Computed values

tetragonal MgCdZn₂S₄ [P4̄2m, no. 111], biaxially strained by -1% in the (001) plane; PBEsol; volume 21.1 Å³/atom
rhombohedral Sc₄Rh₂PtGa [R3̄m, no. 166]; r2SCAN; volume 17.4 Å³/atom
rhombohedral Fe₃IrSi₄ [R3, no. 146]; r2SCAN; volume 11.7 Å³/atom
cubic Ba₂CaMoO₆ [Fm3̄m, no. 225]; r2SCAN; volume 14.8 Å³/atom [measured: volume = 14.71 Å³/atom (diffraction)]
K4ZnBi2 [C2221]; r2SCAN+rVV10; volume 39.8 Å³/atom [measured: volume = 40.82 Å³/atom (293 K, diffraction)]
InAl3P2SbAs [Cm], +1% biaxial strain in the (100) plane; PET-MAD-S 1.6+D3(BJ) (machine-learned potential); volume 24.4 Å³/atom
TaFeCoSi [F-43m]; BEEF-vdW; volume 12.7 Å³/atom
D022 VNi₃, biaxially strained by +1.5% in the (001) plane; PET-OMAD-S (machine-learned potential); volume 10.9 Å³/atom [measured: unstrained VNi3 (I4/mmm): volume = 11.31 Å³/atom (diffraction)]
LiAm(CO3)2 [C2/c]; r2SCAN; volume 10.9 Å³/atom
cubic Na₂LiCrH₆ [Fm3̄m, no. 225]; r2SCAN; volume 9.8 Å³/atom
orthorhombic ordered Sn₀.₂₅Ge₀.₁₂₅Si₀.₆₂₅ [Cmm2, no. 35]; r2SCAN; volume 23.7 Å³/atom
tetragonal RbNaS [P4/nmm, no. 129]; r2SCAN+rVV10; volume 27.2 Å³/atom [measured: volume = 27.78 Å³/atom (diffraction)]